With RPBE, we obtain for spinel Li2MoO4 an effective mass of electrons of 2.61 m0.
Measurements on HfSe2 (P-3m1) find a smallest direct gap of 2.02 eV (1T, reflectivity). Calculations on CdI2-type HfSe2 with DFT-HSE06 yield a calculated minimum direct energy gap of 2.27 eV.